Rb2UO4 (I4/mmm): theory against experiment

Formation energy
- experiment: -452 kcal/mol, or -2.8001 eV/atom (formation enthalpy, 298 K, solution-reaction calorimetry)
- experiment: -1923 kJ/mol, or -2.847 eV/atom (formation enthalpy, 298.15 K, solution calorimetry)
- experiment: -1922.7 kJ/mol, or -2.8468 eV/atom (formation enthalpy, 298.15 K, solution calorimetry)
- calculated, r²SCAN: -2.842 eV/atom
- calculated, HSE: -2.765 eV/atom
- calculated, GGA-PBEsol: -2.656 eV/atom
- calculated, SevenNet-0 (machine-learned potential): -2.701 eV/atom
- calculated, r²SCAN+U: -2.81 eV/atom
- calculated, GGA-PBE: -2.631 eV/atom
- calculated, revTPSS: -2.606 eV/atom
- calculated, r²SCAN+rVV10: -2.872 eV/atom

Lattice constant a
- experiment: 4.345 Å (K2MgF4 type)
- calculated, HSE: 4.359 Å
- calculated, r²SCAN: 4.363 Å
- calculated, GGA-PBEsol: 4.331 Å

Lattice constant c
- experiment: 13.83 Å (K2MgF4 type)
- calculated, r²SCAN: 13.94 Å
- calculated, HSE: 13.94 Å
- calculated, GGA-PBEsol: 13.9 Å